DFT results

ordered BaSe0.8S0.2(010) surface in No. 71, outermost layer Ba5Se4S, subsurface Ba5Se4S, from the bulk band edges by HSE06 → surface ionization potential 4.89 eV
SrS2 (strontium sulfide) in No. 15, (010) facet, 11.2 Å film by optB88-vdW → surface ionization potential 4.17 eV
LaAg2InF8 (lanthanum silver indium fluoride) in No. 10, (101) facet, outermost layer F, subsurface F and 2 F, from the bulk band edges by r2SCAN → surface ionization potential 7.14 eV
Cs2KTiF6 (cesium potassium titanium fluoride) in No. 71, (001) facet, outermost layer F, subsurface 2 Cs, from the bulk band edges by HSE06 → surface ionization potential 3.30 eV
Ag2SiO3(010) surface in No. 19, outermost layer Ag, subsurface O and AgSi, from the bulk band edges by HSE06 → surface ionization potential 6.80 eV
Ba2Gd2O5 (barium gadolinium oxide) in No. 99, (100) facet, outermost layer Gd2O3, subsurface Ba2O2, from the bulk band edges by HSE06 → surface ionization potential 4.76 eV
CdC4N2H4Cl2(100) surface in No. 12, 17.3 Å film by HISS → surface ionization potential 7.79 eV
ZnSnO2 (zinc tin oxide) in No. 12, (20-1) facet by r2SCAN → surface ionization potential 5.47 eV
ordered InAs0.5P0.5(001) surface in No. 115, outermost layer a half layer of In, subsurface P, from the bulk band edges by HSE06 → surface ionization potential 5.03 eV
ZrSe2 (zirconium selenide) in No. 166, atomically thin sheet, 4 layers by r2SCAN+D3(BJ)-ATM → surface ionization potential 5.95 eV; vs measured: ZrSe2 (P-3m1): surface ionisation energy = 6.12 eV (single crystal, (001) face, photoemission)
BaAlSiH(10-10) surface in No. 156, outermost layer AlH, subsurface Si, from the bulk band edges by HSE06 → surface ionization potential 5.83 eV
CsBr (cesium bromide), (10-10)-cut slab, about 13 Å thick, with Rb for the outermost Cs by HSE06 → ionization potential 5.87 eV
ScCuSSe(100) surface in No. 12, 6.2 Å film by vdW-DF3-opt1 → surface ionization potential 4.87 eV
Ca3MgTe4 (calcium magnesium telluride) in No. 65, (201) facet, outermost layer Te, subsurface Ca3MgTe2, from the bulk band edges by r2SCAN+rVV10 → surface ionization potential 4.73 eV
Gd3GaO6 in Cmc21, (010) surface, ending in 2 O over O, from the bulk band edges by HSE06 → surface ionization potential 7.64 eV
alpha-NiMoO4 in C2/m, (11-1) surface, ending in 3 O over Mo, from the bulk band edges by HSE06 → surface ionization potential 8.65 eV
GeS(100) surface in No. 129, outermost layer a half layer of GeS, subsurface GeS, from the bulk band edges by r2SCAN+rVV10 → surface ionization potential 4.59 eV; vs measured: GeS (orthorhombic (GeS-type, Pnma)): surface ionisation energy = 5.7 eV (photoemission)
Ca3Sn2O7 (calcium tin oxide) in No. 36, (010) facet, outermost layer 4 O, subsurface 3 O, from the bulk band edges by r2SCAN → surface ionization potential 6.48 eV
BaPt2S3 in P41212, (001) surface, ending in BaS2 (out of BaS3) over 2 Pt, from the bulk band edges by HSE06 → surface ionization potential 4.33 eV
Te2SeO7(010) surface in No. 31, outermost layer O, subsurface Se, 2 O and O, from the bulk band edges by HSE06 → surface ionization potential 9.03 eV
Si2B11P(010) surface in No. 8 by r2SCAN → surface ionization potential 4.83 eV
BaPtF6 (barium platinum fluoride) in No. 166, (11-20) facet, outermost layer 2 F, subsurface BaPtF2, from the bulk band edges by r2SCAN → surface ionization potential 8.09 eV
Ba2TeF2 in I4/mmm, (001) surface, ending in half a plane of Te over Ba, from the bulk band edges by r2SCAN+rVV10 → surface ionization potential 5.96 eV
La3BiO3 (lanthanum bismuth oxide) in No. 12, (010) facet, outermost layer La3BiO3, subsurface La3BiO3, from the bulk band edges by r2SCAN → surface ionization potential 2.52 eV
ordered Mg0.5Cd0.5GeP2(101) surface in No. 82, outermost layer a half layer of P, subsurface Cd, from the bulk band edges by HSE06 → surface ionization potential 5.25 eV
sulvanite-type Cu3TaS4(100) surface, outermost layer a half layer of Cu, subsurface 2 S, from the bulk band edges by HSE06 → surface ionization potential 5.26 eV
Al2HfO5 (aluminum hafnium oxide) in No. 63, (010) facet, outermost layer 2 O, subsurface 2 Al, from the bulk band edges by r2SCAN → surface ionization potential 8.60 eV
gudmundite (FeSbS), (001) facet, outermost layer Sb, subsurface S, from the bulk band edges by r2SCAN → surface ionization potential 4.82 eV
Cd2HgSSe2(110) surface in No. 36, 12.8 Å film by r2SCAN → surface ionization potential 5.94 eV
MgNiSnO4 (magnesium nickel tin oxide) in No. 74, (101) facet, outermost layer a half layer of Ni, subsurface Mg, from the bulk band edges by r2SCAN+U → surface ionization potential 4.36 eV
MgBeSe2 (magnesium beryllium selenide) in No. 122, (102) facet by r2SCAN+rVV10 → surface ionization potential 6.34 eV
Ba4SiCl4(010) surface in No. 12, 9.3 Å film by HSE06 → surface ionization potential 2.55 eV